DFT results

crystal & symmetry & theory & equilibrium volume at 300 K [A^3/atom] & crystal density (300 K) [g cm⁻³] & static-lattice bulk modulus [GPa] & K(T = 0 K) [GPa] & K(T = 300 K) [GPa] & Cp at 300 K [J/(mol K)] & experimental value \\
\hline
La$_3$YO$_6$ & Ia$\bar{3}$, cubic & r2SCAN meta-GGA & 17.68 & 5.65 & 123 & 120 & 118 & 216 & - \\
cubic yttrium oxide (Y2O3) & - & r2SCAN meta-GGA & 15.07 & 4.98 & 149 & 146 & 144 & 102.0 & volume 14.87 Å³/atom (diffraction), density 5.03 g/cm³ (cubic, theoretical density), bulk modulus 145 GPa, heat capacity 102 J/(mol K) (298 K) \\
zinc blende cadmium selenide (CdSe) & F$\bar{4}$3m, cubic & r2SCAN+rVV10 & 28.49 & 5.58 & 54 & 54 & 53 & 48.2 & density 5.74 g/cm³ (zincblende, 300 K); CdSe (P63mc): volume 28.05 Å³/atom (diffraction), bulk modulus 55 GPa, heat capacity 11.855 cal/(mol K) (298 K) \\
LaPO4 & P21/c & r2SCAN meta-GGA & 13.00 & 4.98 & 113 & 110 & 108 & 102.6 & volume 12.74 Å³/atom (diffraction), density 5.08 g/cm³ (monazite, calculated from cell), bulk modulus 117 GPa (polycrystal), heat capacity 101.3 J/(mol K) (298 K, calorimetry) \\
Bi$_6$WO$_{12}$ & R$\bar{3}$, rhombohedral & r2SCAN+rVV10 & 15.31 & 9.30 & 81 & 80 & 75 & 401 & - \\
GdCu2O4 & C2/c & r2SCAN meta-GGA & 11.23 & 7.36 & 167 & 163 & 161 & 138.6 & - \\
chromium monogermanide (CrGe) & P2$_1$3, cubic & r2SCAN meta-GGA & 15.00 & 6.90 & 75 & 72 & 69 & 49.2 & - \\
ZnMnGeO$_4$ & Pnma, orthorhombic & r2SCAN+U & 11.90 & 5.12 & 126 & 123 & 120 & 137.9 & - \\
ordered Hg$_{0.5}$Cd$_{0.5}$Te & R3m, rhombohedral & r2SCAN+rVV10 & 34.82 & 6.77 & 43 & 42 & 42 & 49.0 & - \\
chalcopyrite copper aluminum disulfide (CuAlS2) & - & r2SCAN meta-GGA & 18.55 & 3.46 & 88 & 86 & 85 & 87.2 & volume 18.38 Å³/atom (diffraction), density 3.47 g/cm³ (chalcopyrite), bulk modulus 94 GPa (chalcopyrite) \\
cobalt orthovanadate (Co$_3$V$_2$O$_8$) & Cmc2$_1$, orthorhombic & r2SCAN+U & 11.19 & 4.64 & 131 & 128 & 127 & 246 & Co3V2O8 (Cmce): bulk modulus 122 GPa (powder, high-pressure X-ray diffraction to 9.3 GPa); Co3V2O8 (orthorhombic stable form, Cmce): density 4.69 g/cm³ (X-ray density, X-ray diffraction); Co3V2O8 (Cmce): volume 11.07 Å³/atom (diffraction) \\
AlB2-type yttrium diboride (YB2) & P6/mmm, hexagonal & r2SCAN meta-GGA & 12.28 & 4.98 & 167 & 163 & 161 & 55.5 & volume 12.12 Å³/atom (diffraction), density 5.07 g/cm³ (AlB2 type, calculated from lattice constants, X-ray density) \\
Hf2ON2 & I4/mmm & r2SCAN meta-GGA & 17.36 & 7.67 & 167 & 165 & 165 & 94.0 & - \\
yttrium disilicide (YSi$_2$) & P6/mmm, hexagonal & r2SCAN meta-GGA & 19.53 & 4.11 & 90 & 87 & 82 & 73.2 & volume 17.71 Å³/atom (diffraction), density 4.265 g/cm³ (hexagonal, X-ray) \\
8H-ZnS & P63mc & r2SCAN meta-GGA & 19.75 & 4.10 & 78 & 77 & 76 & 45.4 & volume 19.71 Å³/atom (8-layer polytype, diffraction); ZnS (cubic, F-43m): heat capacity 45.8 J/(mol K) (300 K); ZnS (phase not stated): density 4.079 g/cm³ (300 K), bulk modulus 76.3 GPa \\
Cu$_7$Ag & Fm$\bar{3}$m, cubic & r2SCAN meta-GGA & 12.43 & 9.23 & 151 & 148 & 141 & 197.6 & - \\